Computed values

Calculations on the Y-Mg compound YMg₁₅ [P-6m2] with r2SCAN yield a states at the Fermi level per eV per atom of its element (Y 4d) of 1.95.
Calculations on the Y-Ir-Zn compound Y₃Ir₂Zn₉ [Immm] with r2SCAN yield an absorption of a small sphere in water (400 to 700 nm) of 21 μm²/μm³ and an absorption of a small sphere in water (700 to 1350 nm) of 4.4 μm²/μm³.
With r²SCAN+U+rVV10, we obtain for MoF₄ (molybdenum fluoride) [P1] a largest spin moment within a sphere of 1.00 μB.
With PBE, we obtain for rock-salt EuTe [Fm-3m] an elastic constant C33 of 89.3 GPa, an elastic constant C44 of 15.5 GPa and an elastic constant C66 of 15.5 GPa. Experimentally, EuTe (Fm-3m) has a C44 of 16.3 GPa (77.6 K).
Calculations on Pm-3m TmAu(100) on Fm-3m Cu(100), fit 4 with r²SCAN+rVV10 yield a work of separation of 3.19 J/m², a shortest distance across of 2.62 Å and a contact potential of -0.0573 eV.
Calculations on Ra₄Fe₂S₄I₅ [I4/m] with r²SCAN+rVV10 yield a quadrupole coupling size (S) of 7.90 MHz and a highest NQR line (S) of 3.96 MHz.
With r²SCAN+rVV10, we obtain for Cs₄HfTe₄ (cesium hafnium telluride) [I-42m] a mean electron effective mass of 1.10 m_e.
Calculations on AgIn(SeO₄)₂ [R-3] with r2SCAN yield a bulk modulus of 43 GPa.
With r²SCAN shifted to the HSE06 gap, we obtain for Na3Cr3SnS8 [R-3m] a calculated onset above band gap of 0.09 eV, an onset of direct absorption at 10 per μm of 2.82 eV, a direct absorption at 589 nm of 0.43 per μm and an efficiency of an ideal solar cell 0.5 μm thick by direct absorption of 17.9 %.
With Boltzmann equation in r²SCAN, we obtain for KBaBiUO7 [P21/m] a share of the lattice thermal conductivity that is tunnelling between modes at 300 K by the Boltzmann equation in r2SCAN of 29.05 %, a ratio of the best direction's lattice thermal conductivity to the worst's at 300 K by the Boltzmann equation in r2SCAN of 1.20, a lattice thermal conductivity in its worst direction at 300 K by the Boltzmann equation in r2SCAN of 1.31 W/(m K), a mean width of the phonons, as a share of their frequency, at 300 K by the Boltzmann equation in r2SCAN of 5.26 % and a mean lattice thermal conductivity at 300 K by the Boltzmann equation in r2SCAN of 1.47 W/(m K).
With r2SCAN, we obtain for the Hf-Pd-Pt-Zn compound HfPdPtZn [I-4m2] a field gradient's asymmetry (Hf) of 0.00, a field gradient Vzz (Pd) of -2.20 ×10²¹ V/m² and a field gradient's asymmetry (Pd) of 0.00.
With PBEsol, we obtain for Ti₅VAl₂C₄ (titanium vanadium aluminum carbide) [P-3m1] a density of states within about 0.4 eV of the Fermi level of 0.336 states/eV per atom, a shear modulus (Hill average) of 137.4 GPa, a Young's modulus (Hill average) of 325.7 GPa, an elastic constant C11 of 374.9 GPa, an elastic constant C12 of 78.28 GPa and an elastic constant C13 of 84.48 GPa.
With an estimate of Ce³⁺'s light (r²SCAN+U ΔSCF and a learned potential's force constants, scaled to measurement), we obtain for stillwellite-type BaBAsO₅ an estimated energy of Ce³⁺'s 5d-4f emission of 4.00 eV.
Calculations on Ca₂Cd₂AsS₂Cl [Imm2] (keeping the Ca₂Mg₂AsS₂Cl lattice) with PBEsol yield a lowest optical phonon at the zone centre (negative if imaginary) of 11.86 cm⁻¹.
Calculations on MgTiTeO₆ [P-31c] with r2SCAN yield a quadrupole coupling size (Ti) of 16.7 MHz, a highest NQR line (Ti) of 3.59 MHz, a field gradient Vzz (Te) of 2.09 ×10²¹ V/m², a field gradient's asymmetry (Te) of 0.00, a field gradient Vzz (O) of 9.53 ×10²¹ V/m² and a field gradient's asymmetry (O) of 0.51.
Calculations on a native As interstitial (Asᵢ) in SbO(AsO₄) [P2₁2₁2₁] with DD-RSH-CAM yield a transition level above valence band (+3/+1) of 3.63 eV and a transition level below conduction band (+3/+1) of 2.67 eV.
With r²SCAN+rVV10, we obtain for C₁₇H₁₃N [C2/c] a hole mass (at 4° from c) of 16 m_e and a hole mass (along b) of 21 m_e.
With r2SCAN, we obtain for the Mg-Pt-Sn compound Mg₃PtSn [C2/m] a unscreened plasma energy of free electrons of 5.33 eV, a least unscreened plasma energy over polarisations of 3.72 eV, a lowest plasmon of 11.99 eV, a plasmonic quality −ε1/ε2 at 633 nm of 0.22, a sunlight absorbed by an opaque piece of 35 % and a daylight through a 10 nm film of 23 %.
Calculations on Rb₂PoCl₆ [Fm-3m] with r²SCAN+rVV10 yield an electrons per atom (filled shells, Rb 4p) of 6.0, a band centre from the valence band top (filled shells, Rb 4p) of -9.10 eV, an electrons per atom (filled shells, Po 6p) of 2.5, an electrons per atom (filled shells, Cl 3p) of 5.5 and a band centre from the valence band top (filled shells, Cl 3p) of -1.63 eV.
Calculations on BiSbO4 [P1] with BEEF-vdW (remark: doubtful) yield a hole mass (harmonic mean over directions) of 4.318 m_e.
Calculations on RhPd2Be3 [P-3m1] with r2SCAN yield a shear modulus of 108 GPa and a Young's modulus of 276 GPa.
Calculations on Mo₄Si₂CN [P-3m1] with HSE06 yield a density of states within about 0.2 eV of the Fermi level of 0.560 states/eV per atom.
With r2SCAN, we obtain for the Nb-Ni-Ga compound NbNi₆Ga [P-6m2] a mean Bader charge (Nb) of 1.23 e, a mean Bader charge (Ni) of -0.29 e and a mean Bader charge (Ga) of 0.51 e.
Calculations on SrNi₅Ge₂ (strontium nickel germanide) [Immm] with r2SCAN yield an elastic constant (C44) of 36.0 GPa, an elastic constant (C55) of 84.6 GPa and an elastic constant (C66) of 55.5 GPa.